Computed values

Within r2SCAN, AlSb (P63/mmc) (-2% biaxial strain in the (0001) plane) is found to have a V/N of 23 Å³/atom. In experiments on unstrained AlSb (F-43m), the volume is 28.86 Å³/atom (diffraction).